Simulation summary

Na2UO4 [P2/m, no. 10] by r2SCAN+rVV10 -> density 5.26 g/cm³, energy above competing phases 52 meV/atom, cohesive energy 5.59 eV/atom [measured: Na2UO4 (phase not stated): density = 5.51 g/cm³]
Hf2Fe [Fd-3m, no. 227] by r2SCAN -> formation energy 0.0 eV/atom
Y4Si2O7S3 [I41/amd], electrons by HSE06 -> Seebeck coefficient at 300 K (doping 1e+18 per cm³) -536 μV/K, Seebeck coefficient at 300 K (doping 1e+19 per cm³) -339 μV/K, Seebeck coefficient at 300 K (doping 1e+20 per cm³) -157 μV/K, Seebeck coefficient at 300 K (doping 1e+21 per cm³) -8 μV/K
thortveitite (Sc2Si2O7) [C2/m, no. 12], Mn substitutional on Si, 1 out of 6 by HSE06 -> calculated widest gap near the Fermi level 2.933 eV, calculated gap between filled and empty levels 2.933 eV, net spin moment of the cell 3 μB, largest spin moment on one atom 2.744 μB
Ba2EuO4 [I4/mmm, no. 139] by r2SCAN -> field gradient Vzz (Ba) -9.24 ×10²¹ V/m², field gradient's asymmetry (Ba) 0.00, quadrupole coupling size (Ba) 52.7 MHz, highest NQR line (Ba) 26.4 MHz
CaMg2P2 [P-3m1] by G0W0 from r2SCAN, with spin-orbit coupling where it matters, averaged at 300 K, over all directions -> mean hole mass by G0W0 0.526 mₑ
La2Sc3Ge4 [P21/c, no. 14] by r2SCAN -> plasma frequency 1.80 eV, rms Fermi velocity 2.16 ×10⁵ m/s, resistivity times mean free path 35.0 ×10⁻¹⁶ Ω m², lowest plasma frequency 1.44 eV, highest plasma frequency 1.96 eV, resistivity times mean free path along best axis 30.1 ×10⁻¹⁶ Ω m²
MgO, defect pair of a Ga substitutional on Mg and a B substitutional on Mg by HSE06 -> transition level above valence band (+2/0) 5.09 eV, transition level below conduction band (+2/0) 1.45 eV
Ni3TiSn2(PO4)6 [R3, no. 146] by r2SCAN+U -> electron density of states mass 6.8 m_e, effective density of conduction states at 300 K 4.4e+20 per cm³, distance to the next conduction band of its spin 0.24 eV, distance to the conduction bottom of the other spin 0.00 eV, hole mass 12 m_e, hole density of states mass 6.5 m_e
RbKCO3 [C2/c, no. 15] by r2SCAN -> quadrupole coupling size (K) 0.903 MHz, highest NQR line (K) 0.472 MHz, field gradient Vzz (C) 3.07 ×10²¹ V/m², field gradient's asymmetry (C) 0.00
ordered In0.5Al0.5P [P-4m2, no. 115], 2 GPa by HSE06 -> calculated smallest direct gap 2.099 eV [measured: In0.5Al0.5P (alloy, F-43m): smallest direct gap = 2.69 eV (film, 5 K)]
AgMnV2O7 [C2, no. 5] by r2SCAN+U -> log moment slope with log volume 0.22, hydrostatic bulk modulus 76.0 GPa